Calculated properties

* trigonal Ca6Sn2O (P-3m1, #164): MACE-MPA-0 (machine-learned potential) bulk modulus 39 GPa
* tetragonal Mn2Co4Ga2C (I4/mmm, #139): PET-OMat-S (machine-learned potential) bulk modulus 169 GPa
* monoclinic BaTi3(BO3)4 (C2, #5): r²SCAN+U bulk modulus 149 GPa
* Ag2GaAlO4 (P-3m1): r2SCAN bulk modulus 167 GPa
* hexagonal Pd6AlSn2 (P-62m, #189): r2SCAN bulk modulus 143 GPa
* orthorhombic La3BC3 (Cmcm, #63): r2SCAN bulk modulus 94 GPa
* orthorhombic HfAu4 (Pnma, #62): r2SCAN bulk modulus 163 GPa
* tetragonal K2MnV2O7 (P-421m, #113): r²SCAN+U bulk modulus 39 GPa
* La2ScNi9 (R-3m): r2SCAN bulk modulus 131 GPa
* cubic TiV15 (Pm-3m, #221): PBEsol bulk modulus 190 GPa; vs lab value: TiV15 (alloy, Im-3m): bulk modulus 163 GPa (ultrasonic pulse-echo)
* tetragonal ScZr4TiSi4 (P4/m, #83): PBEsol bulk modulus 136 GPa
* K2ScTlI6 (R3): PET-MAD-S 1.6+D3(BJ) (machine-learned potential) bulk modulus 12 GPa
* monoclinic Be2Sn2As3P (C2, #5): r2SCAN bulk modulus 71 GPa
* orthorhombic ZnMn11O16 (C222, #21): r²SCAN+U bulk modulus 145 GPa
* tetragonal Y3O3TeCl (P4/nmm, #129): r²SCAN+rVV10 bulk modulus 89 GPa
* rhombohedral Bi2S3 (R-3m, #166): r²SCAN+rVV10 bulk modulus 35 GPa; vs lab value: Bi2S3 (Pnma): bulk modulus 36.6 GPa (pressure-volume equation of state)
* orthorhombic HfZrAs (Pnnm, #58): r2SCAN bulk modulus 137 GPa
* monoclinic Cs3At2IBr3Cl3 (Cm, #8): PET-MAD-S 1.6+D3(BJ) (machine-learned potential) bulk modulus 11 GPa
* tetragonal Zr5Cu4Al (P4/mmm, #123): r2SCAN bulk modulus 121 GPa
* MgHgMn2Te4 (R3m): r2SCAN (remark: not the ground state) bulk modulus 40 GPa
* rhombohedral Nb3Fe8Zn (R3m, #160): r2SCAN bulk modulus 172 GPa
* Sr5CaSb4 (C2/m): r²SCAN+rVV10 bulk modulus 29 GPa
* Al (Fm-3m): PET-OMAD-S (machine-learned potential) bulk modulus 82 GPa; vs lab value: bulk modulus 76 GPa (fcc, 298 K, from elastic constants)
* trigonal MgFe2O6 (P-31m, #162): r2SCAN bulk modulus 145 GPa